We ran r2SCAN+rVV10 on tetragonal Bi2ZnAgBa [I-4m2] and found that its energy above the hull (EAH) is 95 meV/atom, its E_coh is 2.85 eV/atom, its DOS at EF is 0.35 per eV per atom, its bare linear specific-heat coefficient γb is 4.15 mJ/(mol K²), its mass density is 8.37 g/cm3 and its ΔEf with SOC is -0.417 eV/atom.
When tetragonal PbPd2Pr2 [P4/mbm] is calculated with DFT (r2SCAN) (remark: 4f levels left out), the energy above the hull (EAH) is 0.0 meV/atom, the DOS at EF is 0.56 per eV per atom, the bare linear specific-heat coefficient γb is 6.60 mJ/(mol K²), the mass density is 9.45 g/cm3 and the ΔEf with SOC is -0.846 eV/atom.
We ran DFT (r2SCAN) on tetragonal GaMgSc2N [P4/mmm] and found that its energy above the hull (EAH) is 78 meV/atom, its E_coh is 4.56 eV/atom, its DOS at EF is 0.08 per eV per atom, its bare linear specific-heat coefficient γb is 0.90 mJ/(mol K²) and its mass density is 4.07 g/cm3.
We ran DFT (r2SCAN) on trigonal SnInPt4Ba2 [P-3m1] and found that its energy above the hull (EAH) is 60 meV/atom, its E_coh is 4.85 eV/atom, its DOS at EF is 0.41 per eV per atom, its bare linear specific-heat coefficient γb is 7.68 mJ/(mol K²), its mass density is 10.31 g/cm3 and its ΔEf with SOC is -0.752 eV/atom.
When rhombohedral ZrHf4N5 [R3m] is calculated with r2SCAN, harmonic, at constant volume, the r2SCAN harmonic phonon heat capacity at 298 K is 196 J/(mol K).
When hexagonal AlTi4C2S [P-6m2] is calculated with PBEsol+DMFT, the electronic specific heat coefficient is 5.776 mJ/(mol K²).
We ran DFT (r2SCAN) on SrYIn2 [P4/mmm] and found that its energy above the hull (EAH) is 73 meV/atom, its E_coh is 3.20 eV/atom, its DOS at EF is 0.55 per eV per atom, its bare linear specific-heat coefficient γb is 5.16 mJ/(mol K²) and its mass density is 5.73 g/cm3.
We ran DFT (r2SCAN) on monoclinic PtSr2P2 [C2/m] and found that its energy above the hull (EAH) is 48 meV/atom, its E_coh is 4.42 eV/atom, its DOS at EF is 0.28 per eV per atom, its bare linear specific-heat coefficient γb is 3.30 mJ/(mol K²), its mass density is 6.03 g/cm3 and its ΔEf with SOC is -1.198 eV/atom.
We ran PBEsol+DMFT on Ni3InSnS2 [R-3m] and found that its electronic specific heat coefficient is 7.385 mJ/(mol K²).
When tetragonal In6Pt4Ba [I-42m] is calculated with DFT (r2SCAN), the energy above the hull (EAH) is 25 meV/atom, the E_coh is 4.24 eV/atom, the DOS at EF is 0.35 per eV per atom, the bare linear specific-heat coefficient γb is 9.0 mJ/(mol K²), the mass density is 10.55 g/cm3 and the ΔEf with SOC is -0.658 eV/atom.
When cubic tetranickel nitride (Ni4N) [Pm-3m] ((001)-plane biaxial strain: -1.6%) is calculated with PBEsol+DMFT, the electronic specific heat coefficient is 27.080 mJ/(mol K²).
When tetragonal FeMn2Ti3 [P4/mmm] is calculated with PBEsol+DMFT, the electronic specific heat coefficient is 14.388 mJ/(mol K²).
We ran DFT (r2SCAN) on orthorhombic platinum monogermanide (PtGe) and found that its vibrational contribution to the entropy at 50 K is 10.4 J/(mol K), its vibrational contribution to the entropy at 100 K is 29.6 J/(mol K), its vibrational contribution to the entropy at 200 K is 58.2 J/(mol K), its vibrational contribution to the entropy at 298 K is 76.8 J/(mol K), its vibrational contribution to the entropy at 600 K is 110.8 J/(mol K) and its vibrational contribution to the entropy at 1000 K is 136.2 J/(mol K).
We ran DFT (r2SCAN) on CaLa2Au3 [Cmmm] and found that its energy above the hull (EAH) is 47 meV/atom, its E_coh is 4.21 eV/atom, its DOS at EF is 0.73 per eV per atom, its bare linear specific-heat coefficient γb is 10.26 mJ/(mol K²), its mass density is 9.71 g/cm3 and its ΔEf with SOC is -0.855 eV/atom.
We ran DFT (r2SCAN) on C14 Fe2Hf [P6_3/mmc] and found that its energy above the hull (EAH) is 12 meV/atom, its E_coh is 5.47 eV/atom, its DOS at EF is 0.52 per eV per atom, its bare linear specific-heat coefficient γb is 3.69 mJ/(mol K²), its mass density is 11.06 g/cm3 and its ΔEf with SOC is -0.248 eV/atom.
When monoclinic PdY2Si2 [C2/m] is calculated with DFT (r2SCAN), the energy above the hull (EAH) is 5 meV/atom, the E_coh is 5.32 eV/atom, the DOS at EF is 0.39 per eV per atom, the bare linear specific-heat coefficient γb is 4.60 mJ/(mol K²) and the mass density is 5.66 g/cm3.
When orthorhombic ZrHf2N4 [Cmcm] is calculated with DFT (r2SCAN), the CV at 50 K is 23.1 J/(mol K), the CV at 100 K is 56.0 J/(mol K), the CV at 200 K is 103.6 J/(mol K), the CV at 298 K is 132.3 J/(mol K), the CV at 600 K is 161.7 J/(mol K) and the CV at 1000 K is 169.4 J/(mol K).
We ran DFT (r2SCAN) on monoclinic Ga11Co4Mn9 [Cm] and found that its energy above the hull (EAH) is 98 meV/atom, its E_coh is 3.44 eV/atom, its DOS at EF is 0.49 per eV per atom, its bare linear specific-heat coefficient γb is 27.6 mJ/(mol K²) and its mass density is 7.50 g/cm3.
We ran DFT (r2SCAN) on Mg2Zr2Ir3 [R-3m] and found that its energy above the hull (EAH) is 51 meV/atom, its E_coh is 5.89 eV/atom, its DOS at EF is 0.49 per eV per atom, its bare linear specific-heat coefficient γb is 8.05 mJ/(mol K²), its mass density is 10.38 g/cm3 and its ΔEf with SOC is -0.705 eV/atom.
When tetragonal CoIrOs4Si2 [P-4m2] is calculated with PBEsol+DMFT, the electronic specific heat coefficient is 11.664 mJ/(mol K²).
We ran DFT (PBEsol) on hcp calcium metal (Ca) and found that its average linear thermal expansion coefficient at 300 K is 19.26 ppm/°C, its Grüneisen constant γ at 300 K is 1.018, its Cp(300 K) is 25.66 J/(mol K) and its standard entropy at 298.15 K is 42.65 J/(mol K). Experiment gives Ca (Fm-3m) a linear thermal expansion coefficient of 22.3 10⁻⁶/K (273 to 673 K), a Grüneisen parameter of 1.2 and a heat capacity of 25.9 J/(mol K) (298.15 K, evaluated compilation). Experiment gives Ca (α, Fm-3m) a standard entropy of 41.42 J/(mol K) (298.15 K).
We ran r2SCAN+rVV10 on CaInSnBi [Pmmm] and found that its energy above the hull (EAH) is 67 meV/atom, its E_coh is 3.15 eV/atom, its DOS at EF is 0.45 per eV per atom, its bare linear specific-heat coefficient γb is 4.20 mJ/(mol K²), its mass density is 7.28 g/cm3 and its ΔEf with SOC is -0.427 eV/atom.
When rhombohedral Ru3WC4 [R3m] is calculated with PBEsol+DMFT, the electronic specific heat coefficient is 8.504 mJ/(mol K²).
When tetragonal Al3Ru4Fe [P4/mmm] is calculated with DFT (r2SCAN), the energy above the hull (EAH) is 0.0 meV/atom, the E_coh is 5.64 eV/atom, the DOS at EF is 0.63 per eV per atom, the bare linear specific-heat coefficient γb is 11.84 mJ/(mol K²) and the mass density is 8.55 g/cm3.
When orthorhombic Ru3CoNb2 [Cmmm] is calculated with PBEsol+DMFT, the electronic specific heat coefficient is 17.100 mJ/(mol K²).
When cubic RhMnHf2(110) [Fm-3m] (4.5 Å slab) is calculated with PBEsol+DMFT, the electronic specific heat coefficient is 37.576 mJ/(mol K²).
When Nb2Rh9Ga [P4/mmm] is calculated with DFT (r2SCAN), the energy above the hull (EAH) is 8 meV/atom, the E_coh is 5.89 eV/atom, the DOS at EF is 0.64 per eV per atom, the bare linear specific-heat coefficient γb is 18.0 mJ/(mol K²) and the mass density is 11.47 g/cm3.
When monoclinic Sn3Zr2Sc4C3 [C2/c] is calculated with DFT (r2SCAN), the energy above the hull (EAH) is 3 meV/atom, the E_coh is 5.84 eV/atom, the DOS at EF is 0.30 per eV per atom, the bare linear specific-heat coefficient γb is 8.4 mJ/(mol K²), the mass density is 5.75 g/cm3 and the ΔEf with SOC is -0.830 eV/atom.
We ran DFT (r2SCAN) on orthorhombic VTi2C3 [Immm] and found that its energy above the hull (EAH) is 22 meV/atom, its E_coh is 6.98 eV/atom, its DOS at EF is 0.34 per eV per atom, its bare linear specific-heat coefficient γb is 4.74 mJ/(mol K²) and its mass density is 5.22 g/cm3.
When tetragonal CuPd3Ca2Si4 [P-4m2] is calculated with DFT (r2SCAN), the energy above the hull (EAH) is 62 meV/atom, the E_coh is 4.56 eV/atom, the DOS at EF is 0.42 per eV per atom, the bare linear specific-heat coefficient γb is 9.9 mJ/(mol K²) and the mass density is 5.57 g/cm3.
We ran PBEsol+DMFT on cubic V3Ti [Fm-3m] and found that its electronic specific heat coefficient is 28.124 mJ/(mol K²). In experiments on V0.75Ti0.25 (alloy, bcc, Im-3m), the Sommerfeld coefficient is 10.6 mJ/(mol K²) (normal state).
When hexagonal CdCaGe [P-62m] is calculated with DFT (r2SCAN), the Cp at 300 K is 74.1 J/(mol K) and the gravimetric heat capacity (T = 300 K) is 0.330 kJ/(kg K).